{"formula": "Ti2(PO4)2(SO4)", "sg": "Cc, monoclinic", "xc": "r2SCAN shifted to the HSE06 gap", "n(0)": 1.81, "electronic dielectric constant": 3.27, "refractive index n (λ = 589 nm)": 1.86, "birefringence Δn at long wavelengths": 0.026, "birefringence at 589 nm": 0.031, "Abbe value": 21}
{"formula": "Ba3Ho4O9", "sg": "R32", "xc": "r2SCAN shifted to the HSE06 gap", "n(0)": 1.94, "electronic dielectric constant": 3.75, "refractive index n (λ = 589 nm)": 1.97, "birefringence Δn at long wavelengths": 0.026, "birefringence at 589 nm": 0.031, "Abbe value": 37}
{"formula": "SrHgNpBr6", "sg": "P312, trigonal", "xc": "r2SCAN+rVV10 shifted to the HSE06 gap", "n(0)": 2.12, "electronic dielectric constant": 4.50, "refractive index n (λ = 589 nm)": 1.92, "birefringence Δn at long wavelengths": 0.020, "birefringence at 589 nm": 0.053, "photon energy at which the direct absorption coefficient reaches 1 μm⁻¹ [eV]": 1.16}
{"formula": "C24H26N4O6S2", "sg": "P-1, triclinic", "xc": "r2SCAN+rVV10 shifted to the HSE06 gap", "n(0)": 1.87, "electronic dielectric constant": 3.51, "refractive index n (λ = 589 nm)": 2.06, "birefringence Δn at long wavelengths": 0.618, "birefringence at 589 nm": 0.992, "photon energy at which the direct absorption coefficient reaches 1 μm⁻¹ [eV]": 2.68}
{"formula": "CsK2AgBr4", "sg": "Cmcm", "xc": "r2SCAN+rVV10 shifted to the HSE06 gap", "n(0)": 1.70, "electronic dielectric constant": 2.88, "refractive index n (λ = 589 nm)": 1.73, "birefringence Δn at long wavelengths": 0.022, "birefringence at 589 nm": 0.026, "Abbe value": 31}
{"formula": "ZnSe", "sg": "R3m, rhombohedral", "experimental value": "ZnSe (F-43m): refractive index 2.4 (infrared), electronic permittivity 5.9", "xc": "r2SCAN shifted to the HSE06 gap", "n(0)": 2.45, "electronic dielectric constant": 6.02, "refractive index n (λ = 589 nm)": 2.62, "birefringence Δn at long wavelengths": 0.009, "birefringence at 589 nm": 0.008, "photon energy at which the direct absorption coefficient reaches 1 μm⁻¹ [eV]": 2.48}
{"formula": "FeRhTeO6", "sg": "P42nm", "xc": "r2SCAN+U shifted to the HSE06 gap", "n(0)": 2.37, "electronic dielectric constant": 5.63, "refractive index n (λ = 589 nm)": 2.53, "birefringence Δn at long wavelengths": 0.203, "birefringence at 589 nm": 0.226, "photon energy at which the direct absorption coefficient reaches 1 μm⁻¹ [eV]": 2.75}
{"formula": "ZnIn2TeSe3", "sg": "P1, triclinic", "xc": "r2SCAN+rVV10 shifted to the HSE06 gap", "n(0)": 2.71, "electronic dielectric constant": 7.33, "refractive index n (λ = 589 nm)": 3.08, "birefringence Δn at long wavelengths": 0.077, "birefringence at 589 nm": 0.065, "photon energy at which the direct absorption coefficient reaches 1 μm⁻¹ [eV]": 1.80}
{"formula": "In2GaCrBr6", "sg": "R-3, rhombohedral", "xc": "r2SCAN+U+rVV10 shifted to the HSE06 gap", "n(0)": 2.56, "electronic dielectric constant": 6.57, "refractive index n (λ = 589 nm)": 2.93, "birefringence Δn at long wavelengths": 0.097, "birefringence at 589 nm": 2.416, "photon energy at which the direct absorption coefficient reaches 1 μm⁻¹ [eV]": 1.60}
{"formula": "KAlGeO4", "sg": "P6_3, hexagonal", "xc": "r2SCAN shifted to the HSE06 gap", "n(0)": 1.56, "electronic dielectric constant": 2.44, "refractive index n (λ = 589 nm)": 1.58, "birefringence Δn at long wavelengths": 0.015, "birefringence at 589 nm": 0.016, "Abbe value": 61}
{"formula": "Tl3Ag(SeO4)2", "sg": "P-3m1", "xc": "r2SCAN shifted to the HSE06 gap", "n(0)": 1.99, "electronic dielectric constant": 3.96, "refractive index n (λ = 589 nm)": 2.04, "birefringence Δn at long wavelengths": 0.053, "birefringence at 589 nm": 0.063, "Abbe value": 26}
{"formula": "BaIrF6", "sg": "R-3", "xc": "r2SCAN shifted to the HSE06 gap", "n(0)": 1.67, "electronic dielectric constant": 2.80, "refractive index n (λ = 589 nm)": 1.75, "birefringence Δn at long wavelengths": 0.072, "birefringence at 589 nm": 0.107, "photon energy at which the direct absorption coefficient reaches 1 μm⁻¹ [eV]": 2.24}
{"formula": "Ca3Er2PuN6", "sg": "C2/m, monoclinic", "xc": "r2SCAN shifted to the HSE06 gap", "n(0)": 2.67, "electronic dielectric constant": 7.16, "refractive index n (λ = 589 nm)": 2.87, "birefringence Δn at long wavelengths": 0.240, "birefringence at 589 nm": 0.396, "photon energy at which the direct absorption coefficient reaches 1 μm⁻¹ [eV]": 1.79}
{"formula": "RbMnCr2O8", "sg": "P-1", "xc": "r2SCAN+U shifted to the HSE06 gap", "n(0)": 2.07, "electronic dielectric constant": 4.27, "refractive index n (λ = 589 nm)": 2.19, "birefringence Δn at long wavelengths": 0.094, "birefringence at 589 nm": 0.161, "photon energy at which the direct absorption coefficient reaches 1 μm⁻¹ [eV]": 2.69}
{"formula": "ordered TlBr0.25Cl0.75", "sg": "Pmmm, orthorhombic", "xc": "r2SCAN shifted to the HSE06 gap+SOC", "n(0)": 2.36, "electronic dielectric constant": 5.58, "refractive index n (λ = 589 nm)": 2.54, "birefringence Δn at long wavelengths": 0.002, "birefringence at 589 nm": 0.009, "photon energy at which the direct absorption coefficient reaches 1 μm⁻¹ [eV]": 2.43}
{"formula": "Rb2YPuO4", "sg": "P2/m, monoclinic", "xc": "r2SCAN shifted to the HSE06 gap", "n(0)": 1.94, "electronic dielectric constant": 3.76, "refractive index n (λ = 589 nm)": 2.05, "birefringence Δn at long wavelengths": 0.132, "birefringence at 589 nm": 0.185, "photon energy at which the direct absorption coefficient reaches 1 μm⁻¹ [eV]": 2.40}
{"formula": "Cr3O8", "sg": "Pnnm", "xc": "r2SCAN+U shifted to the HSE06 gap", "n(0)": 2.47, "electronic dielectric constant": 6.10, "refractive index n (λ = 589 nm)": 3.42, "birefringence Δn at long wavelengths": 0.281, "birefringence at 589 nm": 1.559, "photon energy at which the direct absorption coefficient reaches 1 μm⁻¹ [eV]": 1.58}
{"formula": "NH4Sm(C2O4)(SO4)·H2O", "sg": "P2_1/c, monoclinic", "xc": "r2SCAN+rVV10 shifted to the HSE06 gap", "n(0)": 1.64, "electronic dielectric constant": 2.70, "refractive index n (λ = 589 nm)": 1.66, "birefringence Δn at long wavelengths": 0.030, "birefringence at 589 nm": 0.034, "Abbe value": 58}
{"formula": "PbZrO4", "sg": "I41/a", "xc": "r2SCAN shifted to the HSE06 gap", "n(0)": 2.33, "electronic dielectric constant": 5.43, "refractive index n (λ = 589 nm)": 2.45, "birefringence Δn at long wavelengths": 0.173, "birefringence at 589 nm": 0.195, "Abbe value": 14}
{"formula": "K3Ta(O2)4", "sg": "I-42m, tetragonal", "xc": "r2SCAN shifted to the HSE06 gap", "n(0)": 1.67, "electronic dielectric constant": 2.78, "refractive index n (λ = 589 nm)": 1.68, "birefringence Δn at long wavelengths": 0.105, "birefringence at 589 nm": 0.109, "Abbe value": 55}
{"formula": "KGaH2", "sg": "Cmcm", "xc": "r2SCAN shifted to the HSE06 gap", "n(0)": 2.27, "electronic dielectric constant": 5.14, "refractive index n (λ = 589 nm)": 3.13, "birefringence Δn at long wavelengths": 0.881, "birefringence at 589 nm": 2.632, "photon energy at which the direct absorption coefficient reaches 1 μm⁻¹ [eV]": 1.81}
{"formula": "MnHfTiO6", "sg": "P4_2nm, tetragonal", "xc": "r2SCAN+U shifted to the HSE06 gap", "n(0)": 2.40, "electronic dielectric constant": 5.74, "refractive index n (λ = 589 nm)": 2.53, "birefringence Δn at long wavelengths": 0.127, "birefringence at 589 nm": 0.131, "photon energy at which the direct absorption coefficient reaches 1 μm⁻¹ [eV]": 3.13}
{"formula": "CoHfF6", "sg": "C2/m, monoclinic", "xc": "r2SCAN+U+rVV10 shifted to the HSE06 gap", "n(0)": 1.54, "electronic dielectric constant": 2.36, "refractive index n (λ = 589 nm)": 1.55, "birefringence Δn at long wavelengths": 0.069, "birefringence at 589 nm": 0.072, "Abbe value": 77}
{"formula": "C22H36CoN6O12", "sg": "P-1, triclinic", "xc": "r2SCAN+rVV10 shifted to the HSE06 gap", "n(0)": 1.63, "electronic dielectric constant": 2.65, "refractive index n (λ = 589 nm)": 1.65, "birefringence Δn at long wavelengths": 0.244, "birefringence at 589 nm": 0.264, "Abbe value": 45}